{"formula": "Li2Al", "sg": "Cmmm", "xc": "r²SCAN+rVV10", "atomic volume [Å³ per atom]": 16.3}
{"formula": "K4P4O12·2H2O", "sg": "P-1, triclinic", "xc": "r2SCAN meta-GGA", "atomic volume [Å³ per atom]": 14.2, "expt.": "volume = 14.23 Å³/atom (diffraction)"}
{"formula": "ScAg8", "sg": "I4/mmm", "xc": "PET-OMat-S (machine-learned potential)", "atomic volume [Å³ per atom]": 18.2}
{"formula": "ScCoCuSi2", "sg": "I-4m2, tetragonal", "xc": "r2SCAN meta-GGA", "atomic volume [Å³ per atom]": 14.1}
{"formula": "BeLi2SiTe4", "sg": "I-42m, tetragonal", "xc": "MACE-MPA-0 (machine-learned potential)", "atomic volume [Å³ per atom]": 27.6}
{"formula": "Ti2CoNiIr2Al2", "sg": "P-4m2", "xc": "r2SCAN meta-GGA", "atomic volume [Å³ per atom]": 13.5}
{"formula": "Tl3Pu2SnTe6", "sg": "C2/m, monoclinic", "xc": "r²SCAN+rVV10", "atomic volume [Å³ per atom]": 34.9}
{"formula": "CaSnF6", "sg": "P312, trigonal", "case": "at 16 GPa", "xc": "r2SCAN meta-GGA", "atomic volume [Å³ per atom]": 12.0}